DFT results

When Cd₂SnSSe₂ in I4mm, no. 107 is calculated with PBEsol (remark: without LO-TO splitting), the maximum zone-center phonon frequency (no LO-TO splitting) is 216 cm^-1.
When AlB2-type yttrium diboride (under uniaxial strain of +1% in the [112̄0] direction) is calculated with MACE-MPA-0 (machine-learned potential) (remark: without LO-TO splitting), the maximum zone-center phonon frequency (no LO-TO splitting) is 598 cm^-1.
We ran r²SCAN on scheelite lutetium vanadate (remark: without LO-TO splitting) and found that its maximum zone-center phonon frequency (no LO-TO splitting) is 843 cm^-1. In experiments on it, the highest zone-centre phonon is 830 cm⁻¹ (Raman).
When ordered Mg₀.₂Hg₀.₈O in R3m, no. 160 is calculated with MACE-MPA-0 (machine-learned potential) (remark: without LO-TO splitting), the maximum zone-center phonon frequency (no LO-TO splitting) is 543 cm^-1.
We ran HSE06 on TlBF4 in I41/amd (remark: without LO-TO splitting) and found that its maximum zone-center phonon frequency (no LO-TO splitting) is 1088 cm^-1.
We ran PBEsol on CsCl-type ruthenium monoaluminide (pressure: 5 GPa) (remark: without LO-TO splitting) and found that its maximum zone-center phonon frequency (no LO-TO splitting) is 335 cm^-1.
When Ca₂HgF₆ in P3̄m1, no. 164 is calculated with r²SCAN+rVV10 (remark: without LO-TO splitting), the maximum zone-center phonon frequency (no LO-TO splitting) is 410 cm^-1.
We ran PET-OMAD-S (machine-learned potential) on nickel disilicide in Fm3̄m, no. 225 (under +1.5% shear between [001] and [110]) (remark: without LO-TO splitting) and found that its maximum zone-center phonon frequency (no LO-TO splitting) is 322 cm^-1.
We ran PBEsol on beryllia in P4₂/mnm, no. 136 (remark: without LO-TO splitting) and found that its maximum zone-center phonon frequency (no LO-TO splitting) is 975 cm^-1. Measurements on BeO (bromellite, P63mc) find a highest zone-centre phonon of 1097 cm⁻¹ (Raman).
When AlVC2 in R-3m is calculated with PET-OMat-S (machine-learned potential) (remark: without LO-TO splitting), the maximum zone-center phonon frequency (no LO-TO splitting) is 769 cm^-1.
When YSe in Fm-3m (on the lattice of YS) is calculated with PBE (remark: without LO-TO splitting), the maximum zone-center phonon frequency (no LO-TO splitting) is 254 cm^-1.
When half-Heusler titanium cobalt antimonide in F4̄3m, no. 216 (ε_biax = -1.2% in the (001) plane) is calculated with PBEsol (remark: without LO-TO splitting), the maximum zone-center phonon frequency (no LO-TO splitting) is 275 cm^-1. In experiments on unstrained TiCoSb (half-Heusler, F-43m), the highest zone-centre phonon is 264 cm⁻¹ (300 K, Raman spectroscopy).
When WTaAl₂ in P4/mmm, no. 123 (fixed TiTaAl₂ cell) is calculated with PET-OMAD-S (machine-learned potential) (remark: without LO-TO splitting), the maximum zone-center phonon frequency (no LO-TO splitting) is 323 cm^-1.
When BaSnS₂ in P2₁/c, no. 14 is calculated with r²SCAN+rVV10 (remark: without LO-TO splitting), the maximum zone-center phonon frequency (no LO-TO splitting) is 291 cm^-1.
We ran LDA on lanthanum scandium oxide in P6̄m2, no. 187 (remark: without LO-TO splitting) and found that its maximum zone-center phonon frequency (no LO-TO splitting) is 665 cm^-1.
We ran PBEsol on kotulskite (palladium monotelluride) (pressure: 2 GPa) (remark: without LO-TO splitting) and found that its maximum zone-center phonon frequency (no LO-TO splitting) is 193 cm^-1.
We ran PBE on A15 Ti₃Sb (remark: without LO-TO splitting) and found that its maximum zone-center phonon frequency (no LO-TO splitting) is 297 cm^-1.
When TaVN in P4/nmm, no. 129 is calculated with PBEsol (remark: without LO-TO splitting), the maximum zone-center phonon frequency (no LO-TO splitting) is 567 cm^-1.
When Ba₂BiCl in R3̄m, no. 166 is calculated with r²SCAN+rVV10 (remark: without LO-TO splitting), the maximum zone-center phonon frequency (no LO-TO splitting) is 115 cm^-1.
We ran PET-OMAD-S (machine-learned potential) on layered LiCoO2 in R-3m (+1.5% biaxial strain in the (0001) plane, other dimensions held) (remark: without LO-TO splitting) and found that its maximum zone-center phonon frequency (no LO-TO splitting) is 581 cm^-1. When unstrained LiCoO2 (rhombohedral layered, R-3m) is measured, the highest zone-centre phonon is 595 cm⁻¹ (Raman spectroscopy).
When Al₃PAs₂ in P3m1, no. 156 (ε_biax = +2% in the (101̄0) plane) is calculated with PBEsol (remark: without LO-TO splitting), the maximum zone-center phonon frequency (no LO-TO splitting) is 410 cm^-1.
When Sc₅Ga₃O₁₂ in Ia3̄d, no. 230 is calculated with r²SCAN (remark: without LO-TO splitting), the maximum zone-center phonon frequency (no LO-TO splitting) is 773 cm^-1.
We ran PBEsol on B₂AsSb in R3m, no. 160 (pressure: 4 GPa) (remark: without LO-TO splitting) and found that its maximum zone-center phonon frequency (no LO-TO splitting) is 700 cm^-1.
We ran PBEsol on CaGa₂ in R3̄m, no. 166 (remark: without LO-TO splitting) and found that its maximum zone-center phonon frequency (no LO-TO splitting) is 194 cm^-1.
We ran PET-OMAD-S (machine-learned potential) on beryllium dihydride in P4₂/mnm, no. 136 (remark: without LO-TO splitting) and found that its maximum zone-center phonon frequency (no LO-TO splitting) is 1705 cm^-1.
When IrCuGa₂ in P4/mmm, no. 123 is calculated with PBEsol (remark: without LO-TO splitting), the maximum zone-center phonon frequency (no LO-TO splitting) is 231 cm^-1.
When NaN3 in C2/m is calculated with PBEsol (remark: without LO-TO splitting), the maximum zone-center phonon frequency (no LO-TO splitting) is 2175 cm^-1.
We ran HSE06 on Ca₂ScAsO₆ in R3̄, no. 148 (remark: without LO-TO splitting) and found that its maximum zone-center phonon frequency (no LO-TO splitting) is 821 cm^-1.
When rock-salt calcia in Fm3̄m, no. 225 is calculated with PBE (remark: without LO-TO splitting), the maximum zone-center phonon frequency (no LO-TO splitting) is 258 cm^-1. Experimentally, it has a highest zone-centre phonon of 295 cm⁻¹ (infrared dielectric response).
We ran r²SCAN on Rb₄Ta₃SbO₁₂ in Pm, no. 6 (remark: without LO-TO splitting) and found that its maximum zone-center phonon frequency (no LO-TO splitting) is 875 cm^-1.
We ran GFN1-xTB (tight binding) on InAl₂P₂As in I4̄m2, no. 119 (remark: without LO-TO splitting) and found that its maximum zone-center phonon frequency (no LO-TO splitting) is 389 cm^-1.
We ran r²SCAN on rock-salt hafnium mononitride in Fm3̄m, no. 225 (ε_biax = +3% in the (001) plane) (remark: without LO-TO splitting) and found that its maximum zone-center phonon frequency (no LO-TO splitting) is 519 cm^-1.